HSE06 hybrid DFT run on orthorhombic CaSeO4 (No. 64), S on the Se site (S(Se)), 1 in 4 finished: unit cell dimension a = 7.187 Å, cell parameter along the b axis = 14.41 Å, cell length c = 6.345 Å, average distance from the impurity site to the 4 nearest atoms = 1.477 Å, relative change in volume per atom = -2.274 %
MACE-MPA-0 (machine-learned potential) run on trigonal WV5C3 (No. 156) finished: heat of formation = -0.41 eV per atom
r2SCAN meta-GGA run on MgIn2GeO6 (R3) finished: heat of formation = -2.06 eV per atom
r2SCAN+SOC run on orthorhombic PtRhHf (No. 44) finished: mean atomic volume = 16.5 Å^3/atom
r2SCAN meta-GGA run on hexagonal FeSc6Sb2 (No. 189) finished: Re ε_r at 633 nm wavelength = 2.4, imaginary relative permittivity (2nk) at 633 nm = 14
r2SCAN+rVV10 run on GdTeAt (Pmmn) finished: electron effective mass = 1.60 m0
MACE-MPA-0 (machine-learned potential) run on tetragonal Ga3NbHf4 (No. 139) finished: mean atomic volume = 18.7 Å^3/atom
PET-OMat-S (machine-learned potential) run on Sr2Au7Zn (P-4m2), neutral Au vacancy (site 4 of 5), 30-atom cell, from the pure elements finished: defect formation energy = 0.57 eV
HSE06+D3 run on CH2 (Pnma) finished: heat of formation = -0.20 eV per atom
PET-OMAD-S (machine-learned potential) run on Lu2Tl2SSe3 (P3m1) finished: Hill shear modulus = 19.74 GPa, E_VRH = 51.50 GPa, stiffness matrix element C11 = 63.82 GPa, stiffness matrix element C12 = 30.39 GPa, stiffness matrix element C13 = 31.44 GPa, stiffness matrix element C33 = 83.65 GPa
r2SCAN meta-GGA run on monoclinic AgBSe2 (No. 4) finished: Ag-site V_zz = -10.1 ×10²¹ V/m², silver electric field gradient (EFG) asymmetry parameter = 0.24, B-site V_zz = 2.30 ×10²¹ V/m², boron electric field gradient (EFG) asymmetry parameter = 0.25, B quadrupolar coupling magnitude = 2.26 MHz, highest-frequency B NQR line = 1.14 MHz
r2SCAN+rVV10 with HSE06 band edges run on Tl(0001)/single-layer SnSe junction (remark: this method failed a lab check: a barrier's change between two contacts, against spectra) finished: barrier height Φ_Bn = 0.441 eV, barrier height Φ_Bp = 1.104 eV
HSE06 hybrid DFT run on BN, Fe interstitial migration, hexagonal, q = +1, unpaired electrons: 3 (remark: this method missed its lab check) finished: migration energy within the (0 0 1) plane = 0.46 eV
r2SCAN meta-GGA run on monoclinic IrNi5 (No. 12) finished: maximum ρλ over the transport axes = 9.50 ×10⁻¹⁶ Ω m², spin polarization P of the electric current = 46 %
r2SCAN+rVV10 run on CsZn2Br5 (P21/m) finished: electron DOS effective mass = 0.39 m0, effective conduction band density of states (300 K) = 6.1e+18 cm^-3, energy separation to the next conduction band = 0.26 eV, effective mass of holes = 2.6 m0, hole density-of-states effective mass = 4.0 m0, effective density of states in the valence band at 300 K = 2e+20 cm^-3
B3LYP run on monoclinic GeP, on the r2SCAN+rVV10 structure (remark: it relaxed far from the starting structure) finished: computed bandgap = 1.56 eV; vs observed: band gap = 0.9 eV
DFT (PBEsol) run on orthorhombic NiGe (Pnma) finished: total magnetic moment per atom = 0.00 Bohr magnetons per atom
r2SCAN meta-GGA run on cubic RhYTe (No. 216) finished: C11 = 178 GPa, C12 = 69.9 GPa, C44 = 45.8 GPa
r2SCAN+SOC run on trigonal Zn2Rh3Sb (No. 164), +3% uniaxial strain along [11-20] finished: DOS within ~0.2 eV of E_F = 0.515 states/eV per atom, stress along the uniaxial loading direction (positive for tension) = 5.196 GPa
r2SCAN meta-GGA run on rhombohedral Co3AgNb2 (No. 166) finished: theoretical density = 9.541 g/cm³, average nearest-neighbor distance = 2.566 Å, unit cell dimension a = 4.855 Å, cell length c = 12.04 Å, ⟨d_NN⟩ (Ag site, 6-fold coordination) = 2.447 Å
r2SCAN+U+rVV10 run on triclinic Mo9O23F8 (No. 1), (010) face finished: E_surf = 0.34 J m-2
HSE06+SOC run on InAs/In0.75Al0.25As0.5625Sb0.4375 heterojunction, pseudomorphic on InAs(001) finished: CBM of In0.75Al0.25As0.5625Sb0.4375 relative to InAs = 0.523 eV, VBM of InAs relative to In0.75Al0.25As0.5625Sb0.4375 = -0.290 eV, computed energy gap of InAs = 0.300 eV, computed energy gap of In0.75Al0.25As0.5625Sb0.4375 = 0.533 eV
r2SCAN+U run on monoclinic Co2P5O16 (No. 13) finished: distance to the convex hull = 58 meV atom⁻¹, theoretical density = 3.02 g/cm³
SOGGA run on tetragonal La2SrS2H4 (No. 139), on the lattice of SrAc2S2H4 (remark: without LO-TO splitting) finished: highest optical phonon frequency at Γ = 945 cm⁻¹
r2SCAN meta-GGA run on Fe4NiIr2 (C2/c) finished: heat of formation = -0.02 eV per atom
r2SCAN meta-GGA run on tetragonal Tl5Te2Br (No. 140), neutral missing Br atom (v(Br)), 32-atom cell (remark: doubtful) finished: net magnetic moment of the simulation cell (spin only) = 0.199 μ_B, maximum atom-resolved spin moment = 0.011 μ_B
r2SCAN meta-GGA run on Ti3Ni2Au3 (P-62m) finished: PDOS(E_F) of titanium 3d orbitals per eV per atom of Ti = 1.11, PDOS(E_F) of nickel 3d orbitals per eV per atom of Ni = 0.26, PDOS(E_F) of gold 5d orbitals per eV per atom of Au = 0.12
DFT (PBEsol) run on trigonal Ga3Fe2 (No. 164) finished: total magnetic moment per atom = 0.73 Bohr magnetons per atom
r2SCAN meta-GGA run on AgBO2 (Cc) finished: C44 = 14.1 GPa, C55 = 14.0 GPa, C66 = 7.7 GPa, C15 = 3.6 GPa, C25 = -6.9 GPa, C35 = -12.2 GPa
r2SCAN meta-GGA run on Nb9VO25 (I-4) finished: heat of formation = -2.86 eV per atom
r2SCAN meta-GGA run on orthorhombic ZnMgLa (No. 51) (remark: metallic, and in good metals electrons carry most of the heat) finished: B/G = 2.20, longitudinal speed of sound = 3.63 km/s, transverse elastic wave velocity v_t = 1.93 km/s, Debye sound velocity v_D = 2.16 km/s, Debye characteristic temperature = 218 K, lower limit of lattice thermal conductivity = 0.48 W m⁻¹ K⁻¹
HSE06 hybrid DFT run on tetragonal ordered CdTe0.2S0.8 (No. 119), (001) face, terminated by half a layer of Cd over S, Cd, S, Cd, S, Cd and S, from the bulk band edges finished: surface electron affinity χ = 4.19 eV